{"formula": "Ba2YNbO6", "sg": "Pn-3", "observed": "Ba2YNbO6 (Fm-3m): density = 6.11 g/cm³", "xc": "DFT-r2SCAN", "hull distance [meV atom⁻¹]": 0.0, "cohesive energy per atom [eV/atom]": 6.56, "ρ_calc [g/cm³]": 6.06}
{"formula": "Sr2MnTeO6", "sg": "I4/m, #87", "xc": "r2SCAN+U", "hull distance [meV atom⁻¹]": 0.0, "ρ_calc [g/cm³]": 5.79, "DFT+SOC formation energy [eV/atom]": -2.409}
{"formula": "Li2Ga2Se3S", "sg": "C2, #5", "xc": "DFT-r2SCAN", "hull distance [meV atom⁻¹]": 3, "cohesive energy per atom [eV/atom]": 3.51, "ρ_calc [g/cm³]": 3.90}
{"formula": "Nb5O12F", "sg": "Pmma, #51", "observed": "Nb5O12F (orthorhombic): density = 5.09 g/cm³ (calculated from X-ray cell)", "xc": "DFT-r2SCAN", "hull distance [meV atom⁻¹]": 24, "cohesive energy per atom [eV/atom]": 6.64, "ρ_calc [g/cm³]": 5.15}
{"formula": "Y2Zr8O19", "sg": "P-4m2, #115", "xc": "DFT-r2SCAN", "hull distance [meV atom⁻¹]": 103, "cohesive energy per atom [eV/atom]": 7.40, "ρ_calc [g/cm³]": 5.89}
{"formula": "CsAuPSe2S", "sg": "C2/m, #12", "xc": "r2SCAN+rVV10", "hull distance [meV atom⁻¹]": 0.0, "cohesive energy per atom [eV/atom]": 3.41, "ρ_calc [g/cm³]": 5.27, "DFT+SOC formation energy [eV/atom]": -0.630}
{"formula": "K2Zn(SO4)2", "sg": "P2_1/c, #14", "xc": "DFT-r2SCAN", "hull distance [meV atom⁻¹]": 0.0, "cohesive energy per atom [eV/atom]": 4.29, "ρ_calc [g/cm³]": 2.94}
{"formula": "CoTeO4", "sg": "P2/m, #10", "xc": "r2SCAN+U+rVV10", "hull distance [meV atom⁻¹]": 154, "ρ_calc [g/cm³]": 5.78, "DFT+SOC formation energy [eV/atom]": -1.091}
{"formula": "C7H6N2O3", "sg": "P21/c", "xc": "r2SCAN+rVV10", "hull distance [meV atom⁻¹]": 489, "cohesive energy per atom [eV/atom]": 4.87, "ρ_calc [g/cm³]": 1.59}
{"formula": "BaUON2", "sg": "P4/mmm", "xc": "DFT-r2SCAN", "hull distance [meV atom⁻¹]": 0.0, "cohesive energy per atom [eV/atom]": 6.11, "ρ_calc [g/cm³]": 8.61, "DFT+SOC formation energy [eV/atom]": -2.158}
{"formula": "CsHBrF", "sg": "Pm", "xc": "r2SCAN+rVV10", "hull distance [meV atom⁻¹]": 19, "cohesive energy per atom [eV/atom]": 3.22, "ρ_calc [g/cm³]": 3.86}
{"formula": "nickel metaborate", "sg": "I-42d, #122", "xc": "r2SCAN+U", "hull distance [meV atom⁻¹]": 31, "ρ_calc [g/cm³]": 3.79}
{"formula": "Na2GaMoF8", "sg": "Cmmm, #65", "xc": "r2SCAN+U", "hull distance [meV atom⁻¹]": 25, "ρ_calc [g/cm³]": 3.81}
{"formula": "C13H12N2O2", "sg": "P-1, #2", "xc": "r2SCAN+rVV10", "hull distance [meV atom⁻¹]": 296, "cohesive energy per atom [eV/atom]": 5.00, "ρ_calc [g/cm³]": 1.44}
{"formula": "Ba2ZrSnO6", "sg": "Fm-3m", "xc": "DFT-r2SCAN", "hull distance [meV atom⁻¹]": 0.0, "cohesive energy per atom [eV/atom]": 6.06, "ρ_calc [g/cm³]": 6.67, "DFT+SOC formation energy [eV/atom]": -3.052}
{"formula": "NaGaSiO4", "sg": "P6_3, #173", "xc": "DFT-r2SCAN", "hull distance [meV atom⁻¹]": 0.0, "cohesive energy per atom [eV/atom]": 5.37, "ρ_calc [g/cm³]": 3.39}
{"formula": "Cu5Co19O32", "sg": "Cm", "xc": "r2SCAN+U", "hull distance [meV atom⁻¹]": 5, "ρ_calc [g/cm³]": 6.20}
{"formula": "In2Sb2O5Cl2", "sg": "P-1, #2", "xc": "r2SCAN+rVV10", "hull distance [meV atom⁻¹]": 1, "cohesive energy per atom [eV/atom]": 4.14, "ρ_calc [g/cm³]": 5.04, "DFT+SOC formation energy [eV/atom]": -1.605}
{"formula": "C14H12CoN4", "sg": "C2/c, #15", "xc": "r2SCAN+rVV10", "hull distance [meV atom⁻¹]": 210, "cohesive energy per atom [eV/atom]": 5.14, "ρ_calc [g/cm³]": 1.46}
{"formula": "Zn2Ga2O5", "sg": "R3m, #160", "xc": "DFT-r2SCAN", "hull distance [meV atom⁻¹]": 89, "cohesive energy per atom [eV/atom]": 4.38, "ρ_calc [g/cm³]": 5.94}
{"formula": "BiI3-type ferric chloride", "observed": "density = 2.898 g/cm³ (298 K)", "xc": "r2SCAN+U+rVV10", "hull distance [meV atom⁻¹]": 0.0, "ρ_calc [g/cm³]": 2.92}
{"formula": "Cs2RbTiBr6", "sg": "Pmmn, #59", "xc": "r2SCAN+U+rVV10", "hull distance [meV atom⁻¹]": 37, "ρ_calc [g/cm³]": 3.78}
{"formula": "apatite-type Ba5Mn3O12Cl", "xc": "r2SCAN+U", "hull distance [meV atom⁻¹]": 0.0, "ρ_calc [g/cm³]": 4.84}
{"formula": "HfV2F8", "sg": "C2/m, #12", "xc": "r2SCAN+U", "hull distance [meV atom⁻¹]": 58, "ρ_calc [g/cm³]": 4.95, "DFT+SOC formation energy [eV/atom]": -3.436}
{"formula": "Cs2Hg3I8", "sg": "Cm", "observed": "density = 5.14 g/cm³ (single crystal)", "xc": "r2SCAN+rVV10", "hull distance [meV atom⁻¹]": 0.0, "cohesive energy per atom [eV/atom]": 1.99, "ρ_calc [g/cm³]": 5.39, "DFT+SOC formation energy [eV/atom]": -0.797}
{"formula": "SrY2IrO6", "sg": "P2_1/c, #14", "xc": "DFT-r2SCAN", "hull distance [meV atom⁻¹]": 155, "cohesive energy per atom [eV/atom]": 6.13, "ρ_calc [g/cm³]": 6.69, "DFT+SOC formation energy [eV/atom]": -2.726}
{"formula": "antimony selenoiodide", "sg": "Pnma, #62", "observed": "density = 5.88 g/cm³ (298 K, X-ray), formation enthalpy = -77.31 kJ/mol, or -0.2671 eV/atom (powder, 298 K, electromotive force)", "xc": "r2SCAN+rVV10", "hull distance [meV atom⁻¹]": 0.0, "cohesive energy per atom [eV/atom]": 2.68, "ρ_calc [g/cm³]": 5.66, "DFT+SOC formation energy [eV/atom]": -0.353}
{"formula": "Tl4Sb2O5", "sg": "Cm, #8", "xc": "DFT-r2SCAN", "hull distance [meV atom⁻¹]": 57, "cohesive energy per atom [eV/atom]": 3.53, "ρ_calc [g/cm³]": 7.28, "DFT+SOC formation energy [eV/atom]": -0.962}
{"formula": "NH4LaCl4", "sg": "I4_1/a, #88", "xc": "DFT-r2SCAN", "hull distance [meV atom⁻¹]": 20, "cohesive energy per atom [eV/atom]": 3.82, "ρ_calc [g/cm³]": 2.78}
{"formula": "TaNbO4", "sg": "I4_1md, #109", "xc": "DFT-r2SCAN", "hull distance [meV atom⁻¹]": 81, "cohesive energy per atom [eV/atom]": 7.09, "ρ_calc [g/cm³]": 7.92, "DFT+SOC formation energy [eV/atom]": -2.797}
{"formula": "Ba3SrN2F2", "sg": "Cm, #8", "xc": "DFT-r2SCAN", "hull distance [meV atom⁻¹]": 3, "cohesive energy per atom [eV/atom]": 4.39, "ρ_calc [g/cm³]": 5.37}
{"formula": "LaCrF6", "sg": "R-3m, #166", "xc": "r2SCAN+U", "hull distance [meV atom⁻¹]": 53, "ρ_calc [g/cm³]": 5.20}